Hf$_{2}$Au (#139); DFT-r2SCAN; electronic density of states near the Fermi level (within about 0.2 eV) 0.313 states/eV per atom; ⟨v$_{F}$⟩ 5.499 10⁵ m/s
Zr$_{3}$CN (#160); r2SCAN+D3(BJ)-ATM; electronic density of states near the Fermi level (within about 0.2 eV) 0.643 states/eV per atom; directionally averaged bare plasma frequency 3.101 eV; ab-plane unscreened plasma frequency 3.305 eV; ħω_p,c 2.647 eV; orientation-averaged ρλ product 13.89 10⁻¹⁶ Ω m²; basal-plane ρλ 12.59 10⁻¹⁶ Ω m²
W3Ta (P42/mmc); DFT-PBEsol; crystallographic density D$_{x}$ 18.59 g/cm³; mean distance to the closest neighbouring atom 2.612 Å; lattice parameter a 5.077 Å; length of lattice vector c 5.079 Å; mean distance d$_{avg}$ of the 14 nearest atoms from the Ta site 2.951 Å
BaGdMo2N5 (P4/mmm); DFT-r2SCAN; E$_{f}$ -0.97 eV/atom
TaNbMo (#156); AM05; volume per atom 16.7 Å^3/atom
MgSb$_{2}$O$_{4}$ (#135); DFT-r2SCAN; E$_{f}$ -1.91 eV/atom
Ra$_{3}$PbO$_{5}$ (#130); DFT-r2SCAN; E$_{f}$ -2.15 eV/atom
AuSiSb (R3m); DFT-r2SCAN; volume per atom 28.1 Å^3/atom
wurtzite CdSe (P63mc); DFT-PBE; E$_{f}$ -0.63 eV/atom [measured: formation enthalpy = -140 kJ/mol (298 K, thermochemical tables)]
Li$_{2}$GeS$_{3}$ (#44), temperature: 300; Boltzmann equation in r2SCAN; r2SCAN BTE lattice thermal conductivity at room temperature, averaged over x, y and z 12.17 W/(m K)
Ag$_{2}$ZrSe$_{3}$ (#12); DFT-r2SCAN; calculated band gap E$_{g}$ 0.65 eV
KYCo2O5 (P4/mmm); r2SCAN+U+rVV10; volume per atom 12.0 Å^3/atom
NbTcO$_{6}$ (#146); DFT-HSE06; calculated direct gap E$_{g}$^dir 2.75 eV
Cu3Au-type AuAg$_{3}$; PET-OMAD-S (machine-learned potential); E$_{f}$ -0.04 eV/atom
eulytine-type Bi$_{4}$Ge$_{3}$O$_{12}$; DFT-r2SCAN; E$_{f}$ -1.60 eV/atom
NaAgZr2F11 (P-1); DFT-PBE; crystallographic density D$_{x}$ 3.62 g/cm³; decomposition energy (negative if stable) -9 meV per atom; cohesive energy 5.02 eV/atom
Na4Br3Cl (Pm-3m); rSCAN; volume per atom 25.2 Å^3/atom
ZrNF (P-421m), (001) surface; r2SCAN+rVV10; surface semi-local DFT ionization potential (IP) 8.10 eV; CBM depth below vacuum (semi-local functional) 5.70 eV
KInSe$_{2}$ (#140); DFT-PBE; crystallographic density D$_{x}$ 4.31 g/cm³; decomposition energy (negative if stable) 12 meV per atom; cohesive energy 3.01 eV/atom
Th2PaGe2 (P4/mbm); DFT-r2SCAN; volume per atom 25.4 Å^3/atom
HfZrZnN (#63); DFT-PBEsol; ρ$_{max}$/ρ$_{min}$ over crystal directions 3.24; smallest principal value of the phonon-limited resistivity tensor at room temperature 39.04 micro-ohm cm; square-wire resistivity ρ (w = 8 nm, T = 300 K) 47.3 micro-ohm cm; electron momentum relaxation time at room temperature (Drude model) 7.9 fs; PBEsol plasma energy 3.29 eV; ρ$_{ph}$(77 K) from Ziman's resistivity formula 9.41 micro-ohm cm
Nb$_{2}$GeC MAX phase; phonons alone in PBEsol, at 300 K; electron λ$_{mfp}$(300 K) 7.4 nm
fluorite-type CoSi2 (Fm-3m); PET-OMat-S (machine-learned potential); volume per atom 12.8 Å^3/atom [measured: volume = 12.87 Å³/atom (diffraction)]
Li2C12IBr (P1); r2SCAN+rVV10; net magnetic moment μ 0.00 μ_B/atom